First-principles data

HgCr2O4 (mercury chromite) (Fd-3m) (transition: Curie) was studied in r²SCAN+rVV10 fit to orders, where its θCW (fit to energies of magnetic configurations) equals 25 K. In the lab, it shows a Curie-Weiss temperature of -32 K (on a polycrystal).
Within r²SCAN+U fit to orders, Fe2F5 (C2) (transition: Curie) is found to have a θCW (fit to energies of magnetic configurations) of -99 K and a magnon bandwidth W from a fit to the energies of magnetic configurations of 28 meV.
Within r²SCAN fit to orders, Co1 Ni2 O6 Te1 (R3) (transition: Curie) is found to have a θCW (fit to energies of magnetic configurations) of -55 K.
Within r²SCAN+U fit to orders, O4 Ti1 W1 (I4_1md) (transition: Curie) is found to have a θCW (fit to energies of magnetic configurations) of 228 K and a magnon bandwidth W from a fit to the energies of magnetic configurations of 139 meV.
Within r²SCAN fit to orders, Cr2 Cu5 Fe3 S10 (P1) (transition: Néel) is found to have a θCW (fit to energies of magnetic configurations) of -1160 K.
Within PBE+U fit to orders, NaCrCl3 (Cc) (transition: Curie) is found to have a θCW (fit to energies of magnetic configurations) of 100 K, a magnon bandwidth W from a fit to the energies of magnetic configurations of 25 meV and a spin stiffness D (fit to magnetic orderings) of 51 meV Å².
Within r²SCAN+U+rVV10 fit to orders, Br4 Fe2 O1 (C2/m) (transition: Néel) is found to have a θCW (fit to energies of magnetic configurations) of -969 K, a magnon bandwidth W from a fit to the energies of magnetic configurations of 77 meV and a spin-wave velocity (total-energy mapping) of 24.0 km/s.
Within r²SCAN+rVV10 fit to orders, C1 Cl2 Cr2 (P-3m1) (transition: Néel) is found to have a θCW (fit to energies of magnetic configurations) of -616 K, a magnon bandwidth W from a fit to the energies of magnetic configurations of 606 meV and a spin-wave velocity (total-energy mapping) of 115.2 km/s.